Simulation summary

r2SCAN meta-GGA gives Al4Cu2Y3 in No. 12 an atomic volume of 20.2 Å3/atom.
r2SCAN+rVV10 predicts that beta-beryllium hydroxide has an atomic volume of 7.2 Å3/atom. As measured, it has a volume of 7.38 Å³/atom (diffraction).
r2SCAN meta-GGA gives AcN6TmW2 in No. 15 an atomic volume of 15.6 Å3/atom.
r2SCAN+D3 gives monoclinic KYbW an atomic volume of 12.8 Å3/atom.
r2SCAN+U+rVV10 predicts that Cl6InMnNa in No. 102 has an atomic volume of 24.0 Å3/atom.
r2SCAN meta-GGA gives BaO5PdPr2 in No. 127 an atomic volume of 15.3 Å3/atom. When it is measured, the volume is 15.03 Å³/atom (diffraction).
r2SCAN+rVV10 gives As2AtCs5 in No. 140 an atomic volume of 47.0 Å3/atom.
r2SCAN meta-GGA predicts that F2H4MgSr2 in No. 12 has an atomic volume of 14.6 Å3/atom.